Simulation summary

According to r2SCAN+rVV10, Nb(110)/Na₂Se(111), coincidence cell 2 (remark: this method failed a lab check: work of separation) has a work of separation per unit area of 0.658 J m⁻².
According to r2SCAN meta-GGA, CaCrGe₃ (P6₃/mmc) has a volume dependence of the magnetic moment, ∂ln m/∂ln V of 1.55 and a bulk modulus B of 68.7 GPa.
According to HSE06 hybrid DFT, Mo₃W₅ (Pmm2) has a N(E) within ~0.2 eV of EF of 0.315 states/eV per atom.
At the r2SCAN meta-GGA level, GeSn₆C (R3m) (at 4 GPa) shows a volume change of -7.217 %.
According to HSE06 hybrid DFT, Rh₂GaB₂ (I4/mmm) has a N(E) within ~0.2 eV of EF of 0.240 states/eV per atom.
At the r2SCAN meta-GGA level, Rh₂FeSi (I4/mmm) shows a volume dependence of the magnetic moment, ∂ln m/∂ln V of 0.33 and a bulk modulus B of 239 GPa.
At the HSE06 hybrid DFT level, the (110) surface plane of C₁₂H₈MnN₄S₂ (C2/c) (terminated by 2 H (out of C₃H₂NS) over 2 C, C₂H₂, CNS, H, H, CH, C₃NS (out of C₃H₂NS) and C, from the bulk band edges) shows a surface electron affinity of 2.28 eV.
According to MACE-MPA-0 (machine-learned potential), Cd₂In₂O₅ (R3m) (remark: without LO-TO splitting) has a highest-frequency Γ mode without LO–TO splitting of 545 1/cm.
According to r2SCAN with HSE06 band edges, C replacing N (C_N) in ScGa₇N₈ (Cm) (site 2a at 0.69 0 0.0) (remark: further charges may be stable) has a (0/-) CTL above the VBM of 1.12 eV and a (0/-) CTL below the CBM of 2.26 eV.
At the r2SCAN meta-GGA level, Ba₂Ag₃Zn₄In (P4̄m2) shows a volume per atom of 23.8 Å^3/atom.
At the r2SCAN+rVV10 level, glassy Ge₂₃Sb₂₀Te₁₉S₃₈ (at.%) (remark: a learned potential made the glass) shows a density (d) of 4.416 g/cm3, an E-modulus of 22.434 GPa, an average coordination number Z of 2.700, a mean bond length of 2.515 angstrom and a formation energy of -0.130 eV atom⁻¹.
At the HSE06 hybrid DFT level, Y₂BrCl₂ (C2/m) shows a calculated Eg (direct) of 1.31 eV and a calculated band gap with SOC of 1.20 eV.
According to r2SCAN+rVV10, PdIn₃Sn₄ (I4/mmm) has a shear modulus of elasticity of 8 GPa and an E-modulus of 24 GPa.
At the HSE06 hybrid DFT level, Ba4WN4Cl2 (P21/m) shows a calculated bandgap of 3.31 eV.
According to DFT-LDA, ScAgGa (P-6m2) (+1.5% uniaxial strain along [1-100]) has a N(E) within ~0.2 eV of EF of 0.716 states/eV per atom, a mean Fermi speed of 4.327 10⁵ m/s, an E_strain of 2.060 meV per atom and a uniaxial tensile stress (negative in compression) of 2.473 GPa.
According to TASK, neutral interstitial Cl (Clᵢ) in Tl₂MnCl₂Br₄ (I4/mmm) (36-atom cell) has a largest local magnetic moment (spin contribution) of 3.542 Bohr magnetons.
At the r2SCAN meta-GGA level, the (010) surface plane of Sc₈Ru₂Ga (Imm2) (terminated by half a plane of Sc₂Ga over Sc) shows an average surface stress (fxx + fyy)/2 (positive in tension) of 1.4 N/m.
At the r2SCAN meta-GGA level, famatinite-type Cu₃AsSe₄ shows a bare intraband plasma frequency ħω_p of 1.87 eV, a minimum principal-axis bare plasma energy ħω_p,min of 1.72 eV, an energy of the lowest plasmon mode of 17.19 eV, an opaque-surface solar absorptance α_sol of 65 %, a daylight transmittance of a 10 nm film of 44 % and a width of the photon-energy range with hyperbolic dispersion of 0.00 eV.
At the r2SCAN+rVV10 level, amorphous Sn47In44W9 oxide (remark: a learned potential made the glass; this method failed its lab check; its conductivities tend to be low) shows a thermal conductivity at 100 K from Allen-Feldman theory of 0.415 W/(m·K), a thermal conductivity at 150 K from Allen-Feldman theory of 0.546 W/(m·K), a thermal conductivity at 200 K from Allen-Feldman theory of 0.637 W/(m·K), a thermal conductivity at 250 K from Allen-Feldman theory of 0.701 W/(m·K), a thermal conductivity at 400 K from Allen-Feldman theory of 0.802 W/(m·K) and a thermal conductivity at 500 K from Allen-Feldman theory of 0.832 W/(m·K).
At the r2SCAN meta-GGA level, InTiSe₂ (R3̄m) shows an interband imaginary permittivity ε″ at 0.5 eV of 29, an interband imaginary permittivity ε″ at 0.75 eV of 40, an interband imaginary permittivity ε″ at 1 eV of 18, an interband imaginary permittivity ε″ at 1.25 eV of 14, an interband imaginary permittivity ε″ at 1.5 eV of 13 and an interband imaginary permittivity ε″ at 2 eV of 8.4.
According to r2SCAN meta-GGA, SrCuSeF (P4/nmm) has an effective mass of electrons of 0.30 m0.
According to PET-OMAD-S (machine-learned potential), MgZn₃STe₃ (Pmm2) has a K0 of 48 GPa.
At the r2SCAN meta-GGA level, Ta₂Co₃Ga (P6₃/mmc) shows a 450 nm reflectance of 55 %, a 550 nm reflectance of 54 %, a 633 nm reflectance of 57 % and a 650 nm reflectance of 58 %.
At the HSE06+SOC level, BiIrS (P2₁3) shows a σ/τ at zero doping and T = 600 K of 0.00012 ×10¹⁸ per Ω m s and a σ/τ at zero doping and T = 900 K of 0.011 ×10¹⁸ per Ω m s.
At the r2SCAN meta-GGA level, Pd₆Cu₂Al (Fmmm) shows an electron occupation of the 4d subshell per palladium atom of 9.4, a palladium 4d band centre (filled states only, Fermi level at zero) of -2.63 eV, an electron occupation of the 3d subshell per copper atom of 9.7, a copper 3d band centre (filled states only, Fermi level at zero) of -2.20 eV, an electron occupation of the 3p subshell per aluminum atom of 2.0 and an aluminum 3p band centre (filled states only, Fermi level at zero) of -4.08 eV.
According to r2SCAN+U, RbV(HPO3)2 (Cmc21) has a Rb phonon band center of 81 1/cm, a V phonon band center of 297 1/cm, a H phonon band center of 1476 1/cm, a P phonon band center of 586 1/cm and an O phonon band center of 479 1/cm.
According to HSE06 hybrid DFT, a random alloy of Ge0.25Sn0.75S (Pnma) has a calculated band gap with SOC of 1.30 eV, a calculated Eg (direct) of 1.67 eV and a calculated band gap bowing parameter of 0.22 eV. Experiment gives Ge0.25Sn0.75S (Pnma) a band gap of 1.27 eV (nanostructure, diffuse reflectance) and a smallest direct gap of 1.31 eV (nanostructure, diffuse reflectance).
According to r2SCAN meta-GGA, TiNb₅Sb₂ (P4̄m2) has a bare intraband plasma frequency ħω_p of 2.79 eV, a minimum principal-axis bare plasma energy ħω_p,min of 2.68 eV, an energy of the lowest plasmon mode of 19.92 eV, an opaque-surface solar absorptance α_sol of 40 %, a daylight transmittance of a 10 nm film of 16 % and a width of the photon-energy range with hyperbolic dispersion of 0.00 eV.
At the Boltzmann equation in r2SCAN level, CuAlSeS (I2₁2₁2₁) shows a relative coherence contribution to the lattice thermal conductivity at room temperature (BTE, r2SCAN) of 2.39 %, a r2SCAN anisotropy ratio (max/min) of the lattice thermal conductivity κL at room temperature of 1, a lowest directional κL at room temperature (r2SCAN) of 5.00 W/(m·K), a mean relative phonon linewidth at room temperature (r2SCAN) of 2.7 % and a directionally averaged lattice thermal conductivity κL at room temperature from the r2SCAN phonon BTE of 5.10 W/(m·K).
At the r2SCAN meta-GGA level, Ca₂Mg₃Ir₂Ga (Cm) shows a DOS at EF of 0.50 per eV per atom.
At the r2SCAN meta-GGA level, Ba₃Pt₂Zn₂ (Immm) (remark: metallic, and in good metals electrons carry most of the heat) shows a B/G of 2.64, a longitudinal speed of sound of 2.77 km s⁻¹, a S-wave velocity VS of 1.39 km s⁻¹, a mean sound velocity vm of 1.56 km s⁻¹, a Debye temperature of 151 K and a κ_min of 0.33 W/(m·K).
According to r2SCAN+rVV10 shifted to the HSE06 gap, KBiSn2F8 (P2/m) has a static refractive index n(0) of 1.81, an ion-clamped dielectric constant of 3.29, a real part of the complex refractive index at 589 nm of 1.86, a birefringence in the long-wavelength limit of 0.103, a birefringence at 589 nm of 0.137 and an Abbe value of 22.